Simulation summary

1. tetragonal BaCu2O2F2 (space group #80): r²SCAN volume 14.2 Å³/atom
2. tetragonal rubidium silver vanadium sulfide RbAg2VS4 (space group #121): r2SCAN+rVV10 volume 23.5 Å³/atom
3. rhombohedral lithium yttrium copper telluride LiY2CuTe4 (space group #160): r2SCAN+rVV10 volume 28.1 Å³/atom
4. L12 YIn3: r²SCAN volume 24.6 Å³/atom; vs measured: volume 24.33 Å³/atom (diffraction)
5. tetragonal ytterbium thallium germanide Yb2TlGe2 (space group #127): r²SCAN volume 23.7 Å³/atom
6. hexagonal Ru-Cu compound Ru3Cu (space group #187): PBE volume 13.6 Å³/atom
7. rhombohedral copper oxide Cu2O3 (space group #167): PBE volume 9.8 Å³/atom
8. orthorhombic yttrium nickel germanide Y3Ni2Ge3 (space group #63): r²SCAN volume 19.0 Å³/atom
9. tetragonal Bi2O2Se (space group #139), ε_biax = +1.5% in the (001) plane: PBEsol volume 18.6 Å³/atom; vs measured: unstrained Bi2O2Se (I4/mmm): volume 18.49 Å³/atom (diffraction)
10. IBr (space group Cmcm): HSE06+D3 volume 35.7 Å³/atom
11. Ba2SnI6 (space group P-3): r2SCAN+rVV10 volume 40.4 Å³/atom
12. hexagonal La-Pd-In compound LaPd2In (space group #194): r²SCAN volume 22.1 Å³/atom; vs measured: volume 21.84 Å³/atom (293 K, diffraction)